First-principles data

formula, symmetry, case, theory, remark, result, lab value
Dy5Ir4Si10, "P4/mbm, no. 127", -, r2SCAN, -, plasma frequency ωp 2.92 eV; root mean square (RMS) electron velocity on the Fermi surface 4.09 ×10⁵ m/s; product of resistivity and mean free path 25.2 ×10⁻¹⁶ Ω m²; smallest intraband plasma frequency 2.07 eV; max. plasma freq. 4.12 eV; figure of merit ρλ along the optimal transport axis 13.4 ×10⁻¹⁶ Ω m², -
AlSe, "C2/m, no. 12", -, r2SCAN+rVV10, -, mean phonon frequency ⟨ω⟩ for Al atoms 288 1/cm; mean phonon frequency ⟨ω⟩ for Se atoms 143 1/cm, -
Tl5SbSe6, C2/m, -, r2SCAN+rVV10, -, unscreened Drude ħω_p 1.62 eV; smallest principal value of unscreened ħω_p 1.33 eV; lowest volume plasmon energy Ep 14.31 eV; fraction of incident sunlight absorbed by an opaque specimen 52 %; visible light transmittance of a 10 nm film 23 %; hyperbolic window width 0.00 eV, -
ZrCuAg, "P4/nmm, no. 129", same cell size and shape as ZrPdAg, PBEsol, -, ρλ along the c-axis 16.22 10⁻¹⁶ Ω m², -
Ag3In, "Pmm2, no. 25", -, r2SCAN, -, maximum ρλ over the transport axes 12.0 ×10⁻¹⁶ Ω m², -
Ba6PtRu2O12Cl2, "P-3m1, no. 164", 300 K, r2SCAN, -, lattice thermal conductivity along the a axis 1.3 W m⁻¹ K⁻¹; phonon thermal conductivity along b 1.3 W m⁻¹ K⁻¹; lattice thermal conductivity along [001] 0.69 W m⁻¹ K⁻¹, -
Mn3Pd5, Cmmm, dilute Sn solute, r2SCAN, it replaces Mn, solution enthalpy at the solid solubility limit -0.08 eV; volume change 4.9 Å³ per solute atom, -
amorphous Si3N4, -, "Sn on Si's site, mean over sites", HSE06, this method missed its lab check in oxides; a learned potential made the glass; only 1 of 6 sites gave a value, E_vert(+1→0) referenced to the valence band maximum 0.97 eV; E_CBM − ε_vert(+1→0) 3.50 eV, -
C15H5BBr6F2N2, "C2/c, no. 15", -, r2SCAN+rVV10, -, occupation n_2p per C atom 2.6; centroid of the occupied C 2p PDOS (E_VBM = 0) -5.09 eV; occupation n_1s per H atom 0.7; centroid of the occupied H 1s PDOS (E_VBM = 0) -5.63 eV; occupation n_2p per B atom 1.0; centroid of the occupied B 2p PDOS (E_VBM = 0) -7.20 eV, -
β-Zr, "Im-3m, no. 229", -, PET-OMat-S (machine-learned potential), -, V/N 22.8 Å3/atom, volume 23.72 Å³/atom (diffraction)
La2Y4Sb3N2, "I4/mmm, no. 139", -, r2SCAN+rVV10, -, ΔHf -1.48 eV/atom, -
Sr2PdCu4Ga3, "P-4m2, no. 115", -, r2SCAN, -, hyperbolic window width 0.00 eV; interband ε2 averaged over 800–2500 nm 38, -
HfSSe/MoSe2 vdW heterojunction, -, -, r2SCAN+rVV10, -, areal binding energy 15.57 meV/Å^2; vertical distance between the layers 3.509 Å; interface dipole 0.048 eV, -
SnBi4Se7, "P-3m1, no. 164", -, LDA, doubtful: the gap is so narrow that the bands may be inverted, electron band mass 0.12 m_e, -
NdCuMnTe3, "Cmcm, no. 63", -, r2SCAN, 4f moments left out, largest atom-resolved magnetic moment 4.44 μ_B; magnetization 0.00 T; ferromagnetic stabilization energy relative to the lowest competing magnetic order -14 meV per magnetic atom, -
Ti5Sb3Se, "P6_3/mcm, no. 193", -, r2SCAN, -, orbital-resolved DOS at EF for Ti 3d (eV⁻¹ per Ti atom) 1.23; orbital-resolved DOS at EF for Sb 5s (eV⁻¹ per Sb atom) 0.018; orbital-resolved DOS at EF for Sb 5p (eV⁻¹ per Sb atom) 0.11; orbital-resolved DOS at EF for Se 4p (eV⁻¹ per Se atom) 0.14, -
Sc2Se2S, "C2/m, no. 12", 300 K, r2SCAN, -, κL 4.3 W m⁻¹ K⁻¹; κL (isotopically pure) 4.3 W m⁻¹ K⁻¹; κ_lat (grain size 100 nm) 2.9 W m⁻¹ K⁻¹; thermal diffusivity due to phonons 2.6 mm²/s; isochoric heat capacity Cv 1.66 MJ/(m³ K); heat-capacity-weighted phonon–phonon linewidth in per cent of frequency 1.5, -
YMoC2, "Pnma, no. 62", -, PBEsol, -, bulk modulus B 213 GPa, -
W3Ta2NbAl2, "Pm, no. 6", -, rSCAN, -, density of states N(E) averaged over approximately EF ± 0.2 eV 0.876 states/eV per atom, -
ordered Hf0.5Zr1.5Pt2GaBi, "C2, no. 5", -, r2SCAN, -, computed energy band gap 1.04 eV, -
La3Al2, "P4/mbm, no. 127", -, r2SCAN, -, plasma frequency ωp 2.85 eV; root mean square (RMS) electron velocity on the Fermi surface 3.25 ×10⁵ m/s; product of resistivity and mean free path 21.4 ×10⁻¹⁶ Ω m²; smallest intraband plasma frequency 2.19 eV; max. plasma freq. 3.13 eV; figure of merit ρλ along the optimal transport axis 18.0 ×10⁻¹⁶ Ω m², -
SrPd3Si2, Imma, -, r2SCAN, -, ε1 at 633 nm 4.1; absorptive part ε2 of the complex permittivity for 633 nm light 11, -
Au2CuGe, P4/mmm, -, r2SCAN, -, V/N 16.2 Å3/atom, -
Mg2Si2As3P, C2, "As on P's site, in the growth that favours it most", r2SCAN with HSE06 band edges, -, formation energy in the 0 charge state with the Fermi level at the valence band maximum 0.01 eV, -